Lattice constant c, by material and method

K2UO4 (I4/mmm)
- calculated, PBEsol: 13.17 Å
- calculated, HSE06: 13.17 Å
- calculated, r2SCAN: 13.2 Å
- lab: 13.188 Å (powder, 295 K, X-ray diffraction)
- lab: 13.13 Å (α)
- lab: 13.09 Å (tetragonal, powder X-ray diffraction)

Sr2Zn3As2O2 (I4/mmm)
- calculated, HSE06: 19.03 Å
- calculated, PBEsol: 18.66 Å
- lab: 18.918 Å

hexagonal K3Sb
- calculated, r2SCAN: 10.77 Å
- calculated, PBEsol: 10.69 Å
- calculated, PBE: 10.84 Å
- calculated, LDA: 10.44 Å
- calculated, HSE06: 10.8 Å
- lab: 10.716 Å (hexagonal)
- lab: 10.717 Å (Na3As type)
- lab: 10.69 Å (α)

PbTaSe2 (P-6m2)
- calculated, PBEsol: 9.345 Å
- calculated, HSE06: 9.409 Å
- calculated, LDA: 9.263 Å
- calculated, PBE0: 9.41 Å
- calculated, PBE: 9.504 Å
- calculated, optB88-vdW: 9.477 Å
- calculated, revTPSS: 9.412 Å
- calculated, r2SCAN+D3: 9.354 Å
- lab: 9.35 Å (hexagonal non-centrosymmetric P-6m2, 300 K)
- lab: 9.353 Å (295 K, powder X-ray diffraction)